Calculations on HfV2O6 in C2/m, No. 12 (T/K = 300) with r2SCAN+U yield a median heat-carrier MFP of 37 nm, a median group velocity of heat-carrying phonons of 3.0 km/s and a median relaxation time τ of the heat carriers of 10 ps.
With HSE06, we obtain for Rb2In2SnO6 in C2/m, No. 12 a calculated minimum direct band gap of 3.88 eV, a calculated E_g (with SOC) of 3.79 eV and a calculated minimum direct band gap with spin-orbit coupling of 3.88 eV.
Calculations on Sr2ZnBr6 in P21/c, No. 14 with r2SCAN+rVV10 shifted to the HSE06 gap yield a direct absorption edge (α = 1 μm⁻¹) of 5.02 eV, a calculated onset energy in excess of the band gap E_g of 0.14 eV, a direct absorption edge (α = 10 μm⁻¹) of 5.36 eV, a direct-transition absorption coefficient α(589 nm) of 0.00 per μm and a limiting efficiency of a 0.5-micrometre-thick solar cell based on the direct absorption spectrum of 0.0 %.
With PET-OMAD-S (machine-learned potential), we obtain for InS in Pnnm, No. 58 a volume of 23 Å^3/atom. As measured, it has a volume of 23.29 Å³/atom (diffraction).
Calculations on the AlP0.625As0.375–GaP heterointerface, pseudomorphic on GaAs0.875P0.125(001) with HSE06 + SOC yield an electron barrier from the first layer into the second layer of 0.210 eV, a hole barrier from the first layer into the second layer of -0.473 eV, a calculated energy gap of the first layer of 1.94 eV and a calculated energy gap of the second layer of 1.68 eV.
With r2SCAN+rVV10 with HSE06 band edges, we obtain for H vacancy in C10H8Cl4O6Pb in C2/c (site 8f at 0.23 0.42 0.75, in equilibrium with the phases into which the crystal would decompose) a defect formation energy at mid-gap of 1.08 eV.
With r2SCAN, we obtain for YScO3 in P63cm, No. 185 a 1D u_rms(Y) at 0 K of 0.035 Å, a 1D u_rms(Sc) at 0 K of 0.039 Å and a 1D u_rms(O) at 0 K of 0.054 Å.
Calculations on Mg2PtAl in P63/mmc, No. 194 with r2SCAN yield a stiffness coefficient c11 of 195 GPa, a stiffness coefficient c12 of 85.2 GPa, a stiffness coefficient c13 of 50.8 GPa, a stiffness coefficient c33 of 135 GPa and a stiffness coefficient c44 of 57.5 GPa.
With r2SCAN+U+rVV10, we obtain for NH4FeCl3 in P1, No. 1 an electron occupation of the 2p subshell per nitrogen atom of 4.2, a normalized first moment of the occupied N 2p projected density of states about the VBM of -8.83 eV, an electron occupation of the 1s subshell per hydrogen atom of 0.4, a normalized first moment of the occupied H 1s projected density of states about the VBM of -8.83 eV, an electron occupation of the 3d subshell per iron atom of 6.2 and a normalized first moment of the occupied Fe 3d projected density of states about the VBM of -3.81 eV.
Calculations on Ca2NiAl3 (0001) in P63/mmc, No. 194 (terminated by half a layer of Ni, with Ca beneath) with r2SCAN yield a surface formation energy of 1.2 J/m2.
With r2SCAN, we obtain for Sc3Pd2CuIn3 in P-62m, No. 189 a real permittivity ε′ at 633 nm of -3.5 and an imaginary part of the relative permittivity at 633 nm of 24.
Calculations on CaV2B6 in Immm, No. 71 with r2SCAN yield a plasma energy of 3.73 eV, a v_F,rms of 3.95 ×10⁵ m/s, a ρλ of 15.3 ×10⁻¹⁶ Ω m², an ω_p,min of 3.62 eV, a largest principal plasma frequency of 3.93 eV and a product of bulk resistivity and mean free path (ρ_0λ) along the optimal axis of 14.4 ×10⁻¹⁶ Ω m².
With r2SCAN + SOC, we obtain for electrons in BiIn2GaS6 in P21/m a Seebeck coefficient at 300 K and a carrier concentration of 1e+18 cm⁻³ of -513 μV/K, a Seebeck coefficient at 300 K and a carrier concentration of 1e+19 cm⁻³ of -317 μV/K, a Seebeck coefficient at 300 K and a carrier concentration of 1e+20 cm⁻³ of -138 μV/K and a Seebeck coefficient at 300 K and a carrier concentration of 1e+21 cm⁻³ of -46 μV/K.
With r2SCAN+U, we obtain for rutile VO2 in P42/mnm, No. 136 a valence-band effective DOS at 300 K of 1.1e+20 per cm³, an E(VB) − E(VB−1) in the spin channel of the valence-band maximum of 0.00 eV and a depth of the opposite-spin valence-band top below the VBM of 0.85 eV.
With r2SCAN, we obtain for CaPtSi3 in I4mm, No. 107 a density of states at the Fermi level with spin-orbit coupling of 0.26 per eV per atom and an atomisation energy per atom including spin-orbit effects of 4.92 eV atom⁻¹.
Calculations on a Mg self-interstitial in MgS in R3m, No. 160 (optimal growth conditions for forming the defect) with r2SCAN with HSE06 band edges (remark: further charges may be stable) yield a formation energy in the +2 charge state with the Fermi level at the valence band maximum of -4.21 eV, a formation energy in the +1 charge state with the Fermi level at the valence band maximum of -0.52 eV and a formation energy in the 0 charge state with the Fermi level at the valence band maximum of 3.56 eV.
Calculations on Ba2Sn3O8 in P63mc, No. 186 with HSE06 yield a calculated minimum direct band gap of 3.81 eV.
Calculations on NaNbN2 in R-3m with r2SCAN yield an energy above the convex hull of 12 meV atom⁻¹, a cohesive energy of 5.26 eV atom⁻¹ and a crystal density of 5.02 g/cm³.
With HSE06, we obtain for TiCu3 in Fm-3m (on the lattice of VCu3) a lowest ω_opt(Γ) (< 0 if imaginary) of 170.5 cm-1.
With r2SCAN, we obtain for Ca2PtZn2 in C2/m a stiffness coefficient c46 of 2.2 GPa.
With HSE06, we obtain for MnSb2O6 in P-31m a max abs(m) in Mn atomic spheres of 4.38 μ_B. In experiments on MnSb2O6 (P321), the ordered moment is 4.6 μB (for Mn, at 2.6 K, by neutron diffraction, on a powder).
With r2SCAN shifted to the HSE06 gap + SOC, we obtain for TlAlPo2 in I4/mcm, No. 140 a long-wavelength refractive index of 4.01, an electronic part of the relative permittivity (ε_el) of 16.1, a real part of the complex refractive index at 589 nm of 4.10, a double refraction at long wavelengths of 0.002, a birefringence value (Δn) at λ = 589 nm of 0.642 and a direct absorption edge (α = 1 μm⁻¹) of 0.59 eV.
Calculations on V20FeSi4C7 (221) in Cmm2, No. 35 with r2SCAN yield a surface formation energy of 2.8 J/m2.
With r2SCAN+U+rVV10, we obtain for Rb2WBr4F2 in C2/m an E(VB) − E(VB−1) in the spin channel of the valence-band maximum of 0.60 eV.
Calculations on Nb6InSb (110) in Pm-3, No. 200 (terminated by half a layer of InSb, with 2 Nb beneath) with r2SCAN yield a WF of 4.2 eV.
With PBEsol, we obtain for Au2InSnSb2 in R3m, No. 160 (remark: without LO-TO splitting) a highest phonon wavenumber at q = 0 (without LO–TO splitting) of 125 cm-1.
Calculations on BaZn2V2O8 in R-3, No. 148 with r2SCAN shifted to the HSE06 gap yield a direct absorption edge (α = 1 μm⁻¹) of 4.75 eV, a calculated onset energy in excess of the band gap E_g of 0.05 eV, a direct absorption edge (α = 10 μm⁻¹) of 4.79 eV, a direct-transition absorption coefficient α(589 nm) of 0.00 per μm and a limiting efficiency of a 0.5-micrometre-thick solar cell based on the direct absorption spectrum of 0.0 %.
With r2SCAN, we obtain for In4GeS3 in I4/mmm a crystal density of 5.89 g/cm³, an energy above the convex hull of competing phases of 102 meV atom⁻¹, a cohesive energy of 3.23 eV atom⁻¹ and a density of states at the Fermi level of 0.24 per eV per atom.
With PBEsol, we obtain for TaBiO5 in C2/c, No. 15 a volume of 17 Å^3/atom.
Calculations on LaRh3Sn2 in P6mm, No. 183 with r2SCAN yield a density of states at the Fermi level with spin-orbit coupling of 0.29 per eV per atom.
Calculations on AlGe2 in Pmma, No. 51 with r2SCAN yield a plasma frequency for light polarized along a of 5.15 eV, a plasma frequency for light polarized along b of 4.65 eV and a plasma frequency along the c axis of 0.28 eV.
With DD-r2SCANH with spin-orbit coupling, we obtain for Mg3TeSe2 in Cmc21, No. 36 an offset of the lowest direct gap above the band gap computed with DD-r²SCANH of 0.00 eV.